Calculated properties

ScAlGe in Cmcm, #63
functional: DFT (r2SCAN)
magnetic moment per atom: 0.00 μ_B/atom

CoIrO2 in R-3m, #166
functional: r2SCAN+U
magnetic moment per atom: 0.00 μ_B/atom

BaNdO(BO3) in P-62m, #189
functional: DFT (r2SCAN)
remark: 4f moments left out
magnetic moment per atom: 0.00 μ_B/atom

Ni7Be3Zn2 in P4/mmm, #123
functional: DFT (r2SCAN)
magnetic moment per atom: 0.00 μ_B/atom

MoO3 in R3c
functional: r2SCAN+rVV10
magnetic moment per atom: 0.00 μ_B/atom

La3Mn2NbO9 in P-3m1
functional: r2SCAN+U
magnetic moment per atom: 0.00 μ_B/atom

RbTaWO6 in Imma
functional: DFT (r2SCAN)
magnetic moment per atom: 0.00 μ_B/atom

anti-Th3P4-type La4Sb3
functional: DFT (PBEsol)
magnetic moment per atom: 0.00 μ_B/atom

L10 CoPt
functional: DFT (r2SCAN)
magnetic moment per atom: 1.22 μ_B/atom
experiment: net moment = 1.2 μB/atom

CaCd4Cl10 in R-3m, #166
functional: r2SCAN+rVV10
magnetic moment per atom: 0.00 μ_B/atom

Cu2ZnB2S5 in C2221, #20
functional: DFT (PBE)
magnetic moment per atom: 0.00 μ_B/atom

Cu2CoSnSe4 (copper cobalt tin selenide) in I-42m, #121
functional: r2SCAN+rVV10
magnetic moment per atom: 0.00 μ_B/atom

Li2BaCaN2 in P21/m
functional: DFT (r2SCAN)
magnetic moment per atom: 0.00 μ_B/atom

SrIr2Si2 in I4/mmm
functional: DFT (r2SCAN)
magnetic moment per atom: 0.00 μ_B/atom

Cs2RbAu3As2 in R-3m, #166
functional: r2SCAN+rVV10
magnetic moment per atom: 0.00 μ_B/atom

Tl4PbTe3 in I4/mcm
functional: DFT (PBE)
magnetic moment per atom: 0.00 μ_B/atom

Ba2PbBiO6 in Fm-3m, #225
functional: DFT (r2SCAN)
magnetic moment per atom: 0.00 μ_B/atom

Lu2PS in R-3m, #166
functional: DFT (r2SCAN)
magnetic moment per atom: 0.00 μ_B/atom

YPd4In3 in Im-3m, #229
functional: DFT (r2SCAN)
magnetic moment per atom: 0.00 μ_B/atom

CsSc2In3Te8 in C2/m, #12
functional: r2SCAN+rVV10
magnetic moment per atom: 0.00 μ_B/atom

NaMnO(PO4) in C2/c, #15
functional: DFT (r2SCAN)
magnetic moment per atom: 0.00 μ_B/atom

chalcopyrite magnesium silicon nitride in I-42d, #122
functional: hybrid DFT (HSE06)
magnetic moment per atom: 0.00 μ_B/atom

CoTi2O4 in C2/m, #12
functional: r2SCAN+U
magnetic moment per atom: 0.14 μ_B/atom

Sr3Mn4Ni2P6 in I4/mmm, #139
functional: DFT (r2SCAN)
magnetic moment per atom: 0.00 μ_B/atom

Li3DySb2 in P-3m1
functional: DFT (r2SCAN)
remark: 4f moments left out
magnetic moment per atom: 0.00 μ_B/atom

LiMg4GaO6 in P3112, #151
functional: hybrid DFT (HSE06)
magnetic moment per atom: 0.00 μ_B/atom

RbSr2Nb3O10 in P4/mmm
functional: hybrid DFT (HSE06)
magnetic moment per atom: 0.00 μ_B/atom

TaRhSn in P-62m
functional: DFT (r2SCAN)
magnetic moment per atom: 0.00 μ_B/atom

Hf2BeP2 in P63/mmc, #194
functional: DFT (r2SCAN)
magnetic moment per atom: 0.00 μ_B/atom

monoclinic aluminium niobate in C2/m, #12
functional: DFT (r2SCAN)
magnetic moment per atom: 0.00 μ_B/atom

InPF6 in Fm-3m, #225
functional: DFT (PBE)
magnetic moment per atom: 0.00 μ_B/atom

RbLuZnSe3 in Cmcm
functional: DFT (r2SCAN)
magnetic moment per atom: 0.00 μ_B/atom